Compound; Symmetry; Case; Method; Volume [Å^3/atom]; experiment
Sc2RhAs2; P6_3/mmc; -; r²SCAN; 18.2; -
CuBS2; I-42d; -; r²SCAN; 14.1; -
Zr4As4F7; C2/m; without spin polarization; r2SCAN+rVV10; 15.7; -
SrAgAu2Ga; I-4m2; -; r²SCAN; 22.4; -
LaYRhCu; Amm2; -; r²SCAN; 22.8; -
Ca2AuO3; C2/m; -; r2SCAN+rVV10; 13.8; -
YHf2Zr3N6; C2/m; -; r²SCAN; 12.2; -
Pb5CdS5Se; P3m1; +2% uniaxial strain parallel to [0001]; r²SCAN; 26.2; -
NbSn2; I4/mcm; -; GGA-PBEsol; 21.9; NbSn2 (Fddd): volume = 22.19 Å³/atom (diffraction)
CuAl2-type Mo2B; -; +0.5% (001) biaxial strain; GGA-PBEsol; 12.0; unstrained Mo2B (I4/mcm): volume = 12.15 Å³/atom (diffraction)
Mg2InSbO6; R3; -; SevenNet-0+D3(BJ) (machine-learned potential); 11.4; -
TbFe4P12; Im-3; -; r²SCAN; 13.7; -
Ca2LaCu2GaO7; P1; -; r2SCAN+U; 12.8; -
Li2Er2B2TeO10; P2_1/c; -; r²SCAN; 11.1; -
CdIn2Se4; I-42m; -; r2SCAN+rVV10; 28.4; -
Sc4GaSnN2; P-6m2; -; r²SCAN; 16.3; -
Tl2HSeBr; P2_1/m; +1.2% (001) biaxial strain; GGA-PBEsol; 26.6; -
TaIr2; Cmmm; -4.5% uniaxial strain along [100]; r²SCAN; 15.1; -
Ba12Rh2Ag5; C2/m; -; r²SCAN; 44.4; -
UW7Sb16O48; P1; -; r2SCANh; 14.4; -
Sn3Se2S2; C2/m; -; r2SCAN+rVV10; 27.9; -
Fr3Rb2(O2)4; C2/m; -; r2SCAN+rVV10; 24.6; -
Ni2CoAl4; P4/mmm; -; r2SCAN+rVV10; 13.0; -
In3Al2N3P2; Cm; -; r2SCAN+D3(BJ)-ATM; 16.6; -